First-principles data

Task: estimate the r2SCAN+rVV10 result for ScBi₂LaO₆ in P4/mmm.
Answer: volume 15.1 Å^3/atom

Task: estimate the r2SCAN+rVV10 shifted to the HSE06 gap result for C₄H₃N₃O₄Zn in Pca2₁.
Answer: energy at which direct absorption first reaches 1 per micrometre 3.35 eV, computed E_onset − Eg 0.00 eV, energy at which direct absorption first reaches 10 per micrometre 3.39 eV, direct-transition absorption coefficient α(589 nm) 0.00 per μm and limiting efficiency of a 0.5-micrometre-thick solar cell based on the direct absorption spectrum 2.0 %

Task: estimate the r2SCAN result for the ordered Ga₀.₅Al₀.₅N (100) surface in Pca2₁ (8.2 Å thin film).
Answer: average nearest-neighbour interatomic distance 1.835 Å, height difference between the highest and lowest nuclei in the film 6.292 Å and shortest interatomic distance 1.761 Å

Task: estimate the r2SCAN result for Zn₂Cu₅Si in I4/mmm.
Answer: volume 12.0 Å^3/atom

Task: estimate the r2SCAN result for bixbyite In2O3 in Ia-3.
Answer: bulk modulus K 169 GPa
Measurements on it find a bulk modulus of 184 GPa (powder, synchrotron XRD in diamond anvil cell at room temperature).

Task: estimate the r2SCAN result for ordered In₀.₂Ga₀.₈As₀.₄Sb₀.₆ in R3m.
Answer: lattice parameter a 4.272 Å, cell length c 52.29 Å, density 5.478 g/cm^3, average nearest-neighbour interatomic distance 2.562 Å, minimum first-shell distance around In 2.630 Å and largest In–ligand distance in the first coordination shell 2.835 Å

Q: What does r2SCAN+rVV10 give for NbLiRbBr₆ in P3̄1c?
A: The volume is 33.4 Å^3/atom.

Q: What does r2SCAN+rVV10 give for Pb₂Rb₂O₃ in I2₁3?
A: The bulk modulus K is 26 GPa.

Task: estimate the r2SCAN result for Rh₂MgSc in P4/mmm.
Answer: unscreened Drude plasma frequency ħω_p 5.60 eV, smallest eigenvalue of the unscreened plasma frequency tensor 5.47 eV, first (lowest) plasmon energy 9.51 eV, plasmonic quality factor −ε1/ε2 at 633 nm 0.04, percentage of solar radiation absorbed by an opaque slab 40 % and visible transmittance T_vis at a film thickness of 10 nm 27 %

Q: What does r2SCAN+U give for NiGa2VO6 in C2/c?
A: The volume is 10.7 Å^3/atom.

Q: What does HISS+SOC give for the Ba₄P₂O (110) surface in Cmce (6.5 Å thin film)?
A: The computed smallest direct gap is 1.396 eV.

Q: What does BSE on r2SCAN give for NF₃ (nitrogen trifluoride) in I23?
A: The fluorine K-edge XANES linear dichroic signal is 0.00 Mb and the Bethe-Salpeter exciton binding energy Eb of the first F 1s absorption peak is 8.9 eV.

Q: What does r2SCAN+rVV10 give for NiSnTe3 in P-1?
A: The volume is 27.5 Å^3/atom.

Q: What does r2SCAN with HSE06 band edges give for Va_As in ordered BeGeAs₁.₅P₀.₅ in C2 (2a site at (0, 0.77, 0))?
A: The N_unpaired (q = +1) is 0.00, the N_unpaired (q = 0) is 1 and the N_unpaired (q = -1) is 0.00.

Q: What does r2SCAN with HSE06 band edges give for Oᵢ in GeSe₂O₆ in P2₁/c (remark: further charges may be stable)?
A: The (+/0) CTL above the VBM is 0.46 eV, the (+/0) CTL below the CBM is 5.37 eV, the (0/2-) CTL above the VBM is 3.86 eV and the (0/2-) CTL below the CBM is 1.97 eV.

Q: What does HSE06+SOC give for BaLaAuTe2Se in Cmcm?
A: The intrinsic carrier concentration at 600 K is 8.6e+13 cm⁻³ and the intrinsic carrier concentration at 900 K is 1.4e+16 cm⁻³.